{"compound": "ordered CdS₀.₅Se₀.₅", "space_group": "No. 156", "method": "RPBE", "volume [Å³/atom]": 29}
{"compound": "Si₆B₂As₄O₂₁", "space_group": "No. 143", "method": "DFT-r2SCAN", "volume [Å³/atom]": 14}
{"compound": "NaCrF3", "space_group": "Cc", "method": "DFT-r2SCAN", "volume [Å³/atom]": 13}
{"compound": "4H hexagonal Ag", "system": "initially P63/mmc", "method": "DFT-PBE", "volume [Å³/atom]": 18, "experimental value": "volume = 18.04 Å³/atom (diffraction)"}
{"compound": "bromellite (BeO)", "system": "biaxial ε_∥ = -1.5%, (0001) plane", "method": "DFT-PBEsol", "volume [Å³/atom]": 7, "experimental value": "unstrained BeO (P63mc): volume = 6.90 Å³/atom (diffraction)"}
{"compound": "IrTeCl", "space_group": "P63mc", "method": "r2SCAN+rVV10", "volume [Å³/atom]": 24}
{"compound": "SnSi₂O₆", "space_group": "No. 5", "method": "MACE-MPA-0+D3(BJ) (machine-learned potential)", "volume [Å³/atom]": 14}
{"compound": "TlHg₂F₃", "space_group": "No. 129", "method": "DFT-PBE", "volume [Å³/atom]": 22}
{"compound": "B2 CoAl", "method": "DFT-PBEsol", "volume [Å³/atom]": 11}
{"compound": "Sb₂SeI", "space_group": "No. 164", "method": "rev-vdW-DF2", "volume [Å³/atom]": 33}
{"compound": "Sr₂RhNbO₆", "space_group": "No. 14", "method": "DFT-r2SCAN", "volume [Å³/atom]": 12}
{"compound": "BaZrN2", "space_group": "P4/nmm", "method": "r2SCAN+rVV10", "volume [Å³/atom]": 18}
{"compound": "MgZnTiO₄", "space_group": "No. 74", "method": "DFT-HSE06", "volume [Å³/atom]": 11}
{"compound": "CuAgSn", "space_group": "No. 62", "method": "DFT-r2SCAN", "volume [Å³/atom]": 19}
{"compound": "LiHg", "space_group": "No. 227", "method": "DFT-r2SCAN", "volume [Å³/atom]": 19, "experimental value": "LiHg (Pm-3m): volume = 17.76 Å³/atom (diffraction)"}
{"compound": "AgCl", "space_group": "No. 186", "method": "DFT-PBEsol", "volume [Å³/atom]": 25, "experimental value": "AgCl (Fm-3m): volume = 21.33 Å³/atom (diffraction)"}